DFT results

crystal & space group & case & functional & remark & result & lab value \\
\hline
F$_{12}$RuTl$_2$Zn$_3$ & No. 166 & - & r²SCAN & - & electrons per atom (filled shells, Ru 4d) 5.6; band centre from the valence band top (filled shells, Ru 4d) -4.00 eV; electrons per atom (filled shells, F 2p) 5.7; band centre from the valence band top (filled shells, F 2p) -4.36 eV & - \\
BaLa2Ni & R3m & - & r²SCAN & - & colour CIELAB (L*) 78; colour CIELAB (a*) 2; colour CIELAB (b*) 6; colour CIELAB (C*) 6 & - \\
Sb in place of Si at the interface of CoSi2(001) on Si(001), sevenfold & - & 1.69×10¹⁴ per cm² & r²SCAN & a nearly equal site gives another shift; an idealized interface; this method failed its lab check & shift of the electron barrier (doped less clean) -0.05 eV & - \\
Nb$_2$O$_{12}$Sc$_5$ & No. 12 & - & PET-MAD-S 1.6 (machine-learned potential) & - & volume 11.6 Å³ per atom & - \\
rock-salt EuS & Fm-3m & - & RPBE & - & isotropic shear modulus 35.2 GPa; isotropic Young's modulus 83.8 GPa; isotropic Poisson's ratio 0.191; elastic constant C11 112 GPa; elastic constant C12 11.6 GPa; elastic constant C13 11.6 GPa & C11 = 131 GPa (cubic, 77 K), C12 = 11 GPa (ultrasonic velocity) \\
CSiSn$_6$ & No. 156 & ε$_{biax}$ = -0.75% in the (0001) plane & PET-OMat-S (machine-learned potential) & - & volume 29.0 Å³ per atom & - \\
4H-CSi & - & ($\mathrm{Be_{Si}}$–$\mathrm{F_{C}}$) defect complex & HSE & - & binding energy (positive if they attract) (Be_Si(-2) + F_C(+3) → Be_Si–F_C(+1)) 4.45 eV; binding energy (positive if they attract) (Be_Si(-2) + F_C(+1) → Be_Si–F_C(-1)) 2.68 eV & - \\
B2 TmZn & - & - & AM05 & - & bulk modulus 71 GPa & bulk modulus = 70.7 GPa (300 K) \\
Ge$_2$N$_2$O & No. 36 & $\mathrm{Al_{Ge}}$ & r²SCAN with HSE06 band edges & further charges may be stable & zero phonon line (electron capture at charge 0) 3.04 eV; relaxation energy (electron capture at charge 0) 0.83 eV; mean phonon energy (electron capture at charge 0) 66 meV; lower bound on the Huang Rhys factor (electron capture at charge 0) 12.5; classical barrier to nonradiative capture (electron capture at charge 0) 1.48 eV; emission peak if radiative (electron capture at charge 0) 2.21 eV & - \\
Pm-3m ZrRu(110) on I41/a SrWO4(001) & - & - & r²SCAN+rVV10 with HSE06 band edges & this method failed a lab check: a barrier's change between two metals on one substrate & electron barrier 1.01 eV; hole barrier 4.94 eV & - \\
Sr2Cr3As2O2 & I-4m2 & -2% biaxial strain in the (001) plane & GGA-PBEsol & - & lowest optical phonon at the zone centre (negative if imaginary) 47.66 cm⁻¹ & - \\
MgN$_2$Si & No. 8 & - & B3PW91 & - & calculated band gap 4.20 eV & MgN2Si (wurtzite-type superstructure, orthorhombic, Pna21): band gap = 5.6 eV (powder, X-ray absorption and emission spectroscopy) \\
Ag3VS4 & P-43m & - & HSE & - & calculated band gap 1.76 eV & - \\
CuGa$_2$AsS$_2$ & I$\bar{4}$m2 & evaluated at temperature T = 600 K & r²SCAN & - & median free path (heat carriers) 65 nm; median speed (heat carriers) 2.6 km/s; median lifetime (heat carriers) 21 ps & - \\
ordered Ga$_{0.25}$Al$_{0.75}$N & No. 31 & $\mathrm{O_{N}}$, at (0.24, 0.66, 0.38) on the 4b Wyckoff position & r²SCAN with HSE06 band edges & - & unpaired electrons (charge +1) 0.00; unpaired electrons (charge 0) 1; unpaired electrons (charge -1) 0.00 & - \\
La4RhPSe2 & P2/m & - & r²SCAN+rVV10 & - & permittivity at 633 nm (ε1) 9.5; permittivity at 633 nm (ε2) 7.3 & - \\